DFT results

[DFT (r2SCAN)] monoclinic NbVO5 [Cm, No. 8]: cell volume per atom = 13 A^3/atom
[MACE-MPA-0 (machine-learned potential)] trigonal SrGaSnH [P3m1, No. 156], (0001)-plane biaxial strain: +1.6%: cell volume per atom = 22 A^3/atom [measured: unstrained SrGaSnH (P3m1): volume = 22.59 Å³/atom (diffraction)]
[DFT (r2SCAN)] rhombohedral Li3SbS4 [R3c, No. 161]: cell volume per atom = 22 A^3/atom
[DFT (r2SCAN)] cubic ordered CdS0.75Se0.25 [P-43m, No. 215]: cell volume per atom = 26 A^3/atom